crystal  space group  system  method  remark  result  experimental value
Y3GeTe2  No. 15  -  HSE06 hybrid DFT  -  computed energy gap 0.00 eV  -
Cu2MgGeTe4  No. 121  -  HSE06 hybrid DFT  -  computed Eg^dir 0.95 eV; computed electronic band gap Eg with SOC included 0.67 eV  -
Fm-3m ZrN(100)/P63mc GaN(10-10)  -  -  r2SCAN+rVV10 with HSE06 band edges  this method failed a lab check: a barrier's change between two metals on one substrate  n-SBH 1.38 eV; p-SBH 1.82 eV  -
Ba2Ag  No. 164  -  PET-OMAD-S (machine-learned potential)  without LO-TO splitting  highest optical phonon frequency at Γ 159 cm⁻¹  -
NaCa3RhO6  No. 167  -  r2SCAN meta-GGA  -  energy above the hull (EAH) 0.0 meV atom⁻¹; cohesive energy per atom 5.02 eV per atom; mass per unit volume 4.20 g/cm3  -
LN-type zinc metastannate  -  oxygen interstitial  r2SCAN with HSE06 band edges  -  ε(+1/+2) − Ev 0.58 eV; Ec − ε(+1/+2) 2.56 eV; ε(0/+1) − Ev 1.35 eV; Ec − ε(0/+1) 1.79 eV; ε(−2/0) − Ev 2.66 eV; Ec − ε(−2/0) 0.48 eV  -
AlB2-type magnesium diboride  -  -  r2SCAN meta-GGA  -  modulus of rigidity 128 GPa; elastic modulus (E) 300 GPa; Poisson's ratio 0.17; mass per unit volume 2.66 g/cm3; bulk modulus B 149 GPa; elastic anisotropy index Aᵁ 1.1  shear modulus = 115.6 GPa (polycrystal, 295 K, resonant ultrasound spectroscopy), Young's modulus = 272.5 GPa (ceramic, resonant ultrasound spectroscopy), Poisson's ratio = 0.183 (ceramic, resonant ultrasound spectroscopy), density = 2.62 g/cm³ (theoretical (X-ray) density), bulk modulus = 147.2 GPa
Sc2Rh  No. 140  -  r2SCAN meta-GGA  -  number of electrons in occupied 3d states per Sc atom 1.7; centre of gravity of the occupied Sc 3d states with respect to the Fermi energy -1.85 eV; number of electrons in occupied 4d states per Rh atom 8.4; centre of gravity of the occupied Rh 4d states with respect to the Fermi energy -2.96 eV  -
SrCaZnSbAs  No. 36  -  r2SCAN+SOC  The undoped crystal's own electrons and holes change the coefficient by 10 μV/K or more up to 10¹⁸ per cm³ at 900 K, and the second set's often at heavier doping and lower temperature too. Those values hang on the gap, and on giving electrons and holes the same relaxation time. r2SCAN usually makes a gap too narrow. HSE06 gives these bands a gap of 0.83 eV  c-axis electrical conductivity per relaxation time σ/τ of the undoped material at room temperature 3.4e-06 ×10¹⁸ per Ω m s; c-axis electrical conductivity per relaxation time σ/τ of the undoped material at 600 K 0.0044 ×10¹⁸ per Ω m s; c-axis electrical conductivity per relaxation time σ/τ of the undoped material at 900 K 0.064 ×10¹⁸ per Ω m s  -
Ca4SbBr5  No. 12  -  r2SCAN+rVV10  -  electron DOS effective mass 0.85 mₑ; 300 K effective density of conduction-band states NC 2e+19 cm⁻³; energy offset of the second conduction band from the first 0.62 eV; hole mass 0.67 mₑ; effective hole mass for density of states calculations 1.6 mₑ; Nv at room temperature 5.3e+19 cm⁻³  -
Y4MnGe8  No. 25  -  r2SCAN meta-GGA  -  number of electrons in occupied 4d states per Y atom 2.1; centre of gravity of the occupied Y 4d states with respect to the Fermi energy -2.53 eV; number of electrons in occupied 3d states per Mn atom 5.7; centre of gravity of the occupied Mn 3d states with respect to the Fermi energy -2.94 eV; number of electrons in occupied 4s states per Ge atom 1.4; centre of gravity of the occupied Ge 4s states with respect to the Fermi energy -8.43 eV  -
tin monoxide  No. 64  -  HSE06+D3  -  CBM effective mass 0.31 mₑ  -
La4O4SeS2  No. 38  at 600 K  r2SCAN meta-GGA  -  median vg (heat carriers, highest-κ direction) 1.8 km s⁻¹; median τ of heat-carrying phonons along the κ_max direction 4.9 ps  -
KTiIO6  No. 149  -  HSE06 hybrid DFT  -  computed Eg^dir 3.99 eV; computed electronic band gap Eg with SOC included 3.80 eV  -
brannerite-type zinc metavanadate  No. 12  nitrogen substituting for oxygen, site 4i at 0.35 0 0.89  r2SCAN with HSE06 band edges  -  zero-phonon line energy E_ZPL for capture of an electron by the defect with charge 0 2.06 eV; E_rel (e⁻ capture at q = 0) 0.93 eV; ⟨ħω⟩ (e⁻ capture, initial q = 0) 72 meV; lower limit on the Huang–Rhys factor for electron capture by a center of charge 0 12.8; configuration-coordinate crossing-point barrier for electron capture by the 0 charge state 0.34 eV; peak photon energy emitted if electron capture by the 0 charge state is radiative 1.13 eV  -
NdAlSi2  No. 164  -  MACE-MPA-0 (machine-learned potential)  -  formation energy from the elements -0.48 eV per atom  -